hexagonal ordered MoSe₀.₅S₁.₅ (No. 187), neutral S vacancy defect (VS), 2g site at (0, 0, 0.31), under S-rich conditions by r2SCAN+rVV10 → E_f 3.2 eV
tetragonal La₃CuN₃ (No. 123) by r2SCAN with the coupling to phonons → Sommerfeld coefficient γ (r2SCAN, SOC-corrected where applicable) 4.11 mJ/(mol K²)
tetragonal MgTiNi (No. 129) by DFT-r2SCAN → calculated density 4.62 g/cm3, energy above the lowest-energy combination of other phases 42 meV/atom, cohesive energy (E_coh) 3.91 eV/atom, electronic DOS g(E_F) 0.86 per eV per atom
Sr2FeF7 (P21/c) by r2SCAN+U → √⟨u²⟩ per Cartesian component for Sr at 0 K 0.040 Å, √⟨u²⟩ per Cartesian component for Fe at 0 K 0.040 Å, √⟨u²⟩ per Cartesian component for F at 0 K 0.063 Å
monoclinic Pb₃STeSe (No. 12), ε_biax = +2.4% in the (100) plane by DFT-r2SCAN → strain energy 6.526 meV/atom, avg. in-plane stress (+ = tension) 1.373 GPa
orthorhombic Ti₃TaSn₂ (No. 65) by DFT-r2SCAN → EFG V_zz (Ta) -9.17 ×10²¹ V/m², asymmetry parameter of the electric field gradient at Ta 0.80, magnitude of C_Q(Ta) 703 MHz, max. NQR freq. (Ta) 140 MHz, EFG V_zz (Sn) 3.49 ×10²¹ V/m², asymmetry parameter of the electric field gradient at Sn 0.79
Li2Ag4P6O18·2H2O (P-1) by DFT-r2SCAN → mean atomic volume 12 A^3/atom; vs measured: volume 11.97 Å³/atom (diffraction)
rhombohedral Nb₄MoSe₉S (No. 160) by r2SCAN+rVV10 → net spin moment 0.2 μB/atom
rhombohedral Pb₃MgSe₂Te₂ (No. 160) by DFT-PBEsol → softest optical mode frequency at q = 0 (negative if unstable) 39.37 cm^-1, κ_l,avg (300 K) 0.847 W/(m K), lattice thermal conductivity κ_L along c at 300 K 0.936 W/(m K), orientation-averaged phonon thermal conductivity at 300 K for isotopically pure material 0.848 W/(m K)
rhombohedral Ti₂Al₄C₅(0001) surface (No. 166) by DFT-r2SCAN → surface energy γ 1.1 J/m²
tetragonal CoGa₂(101) surface (No. 123), NM calculation by r2SCAN+rVV10 → work function 4.5 eV
hexagonal rubidium antimonide, Sn replacing Sb (SnSb), in the growth environment that most promotes this defect by r2SCAN+rVV10 with HSE06 band edges → formation energy (E_F = E_g/2) 0.47 eV
trigonal SbB₇P₆As₂ (No. 156) by DFT-r2SCAN → calculated density 4.037 g/cm3, mean nearest-neighbor separation 2.019 Å, lattice constant a 3.208 Å, length of lattice vector c 24.60 Å, ⟨d_NN⟩ (Sb site, 4-fold coordination) 3.072 Å
triclinic CdC₂O₂N₂H₆I₂ (No. 2) by r2SCAN+rVV10 → EFG V_zz (Cd) 3.10 ×10²¹ V/m², asymmetry parameter of the electric field gradient at Cd 0.39, EFG V_zz (C) 4.25 ×10²¹ V/m², asymmetry parameter of the electric field gradient at C 0.56, EFG V_zz (O) -11.2 ×10²¹ V/m², asymmetry parameter of the electric field gradient at O 0.77
orthorhombic Cr₅Co₆Ru (No. 65) by DFT-r2SCAN → per-atom electron population of the occupied Cr(3d) states 5.2, occupied Cr 3d band center relative to the Fermi level -2.08 eV, per-atom electron population of the occupied Co(3d) states 7.7, occupied Co 3d band center relative to the Fermi level -2.54 eV, per-atom electron population of the occupied Ru(4d) states 7.3, occupied Ru 4d band center relative to the Fermi level -3.45 eV
trigonal Hg₃Ga₃S₃Te₂Se (No. 157) by DFT (LDA) → heat of formation -0.3 eV/atom
hexagonal Ca₂Ag₃Al (No. 194) by DFT-r2SCAN → EFG V_zz (Ca) 0.42 ×10²¹ V/m², asymmetry parameter of the electric field gradient at Ca 0.00, magnitude of C_Q(Ca) 0.416 MHz, max. NQR freq. (Ca) 0.089 MHz, EFG V_zz (Ag) -5.01 ×10²¹ V/m², asymmetry parameter of the electric field gradient at Ag 0.74
CuMnIn4Se8 (R3m) by DFT-HSE06 → calculated band gap in one spin channel 0.93 eV
monoclinic Sr₂CdI₆ (No. 12) by rVV10 → mean atomic volume 42 A^3/atom
monoclinic TlTiVCl₆ (No. 15) by r2SCAN+U+rVV10 shifted to the HSE06 gap → calculated absorption onset relative to the band gap 0.06 eV, direct absorption onset at α = 10 μm⁻¹ 2.35 eV, direct optical absorption coefficient α at λ = 589 nm 0.00 per μm, photovoltaic efficiency limit of a 0.5 μm film from direct optical transitions 9.2 %
trigonal NaCaHoBr₆ (No. 163) by r2SCAN+rVV10 → electron DOS effective mass 3.9 m₀, conduction band effective density of states N_c at 300 K 1.9e+20 per cm³, ΔE to next CB 0.00 eV, valence-band hole effective mass 1.8 m₀, hole density-of-states effective mass 2.8 m₀, effective density of states in the valence band at 300 K 1.2e+20 per cm³
AuN2Te (P-1) by HSE06+D3(BJ) → heat of formation 0.1 eV/atom
orthorhombic CaCuScSeS₂ (No. 63) by DFT-r2SCAN → EFG V_zz (Ca) -1.33 ×10²¹ V/m², asymmetry parameter of the electric field gradient at Ca 0.98, magnitude of C_Q(Ca) 1.31 MHz, max. NQR freq. (Ca) 0.252 MHz, EFG V_zz (Cu) 2.23 ×10²¹ V/m², asymmetry parameter of the electric field gradient at Cu 0.41
CoPtPdNi (I-4m2) by DFT-HSE06 (remark: doubtful: it includes the strain energy of another functional's geometry) → heat of formation -0.3 eV/atom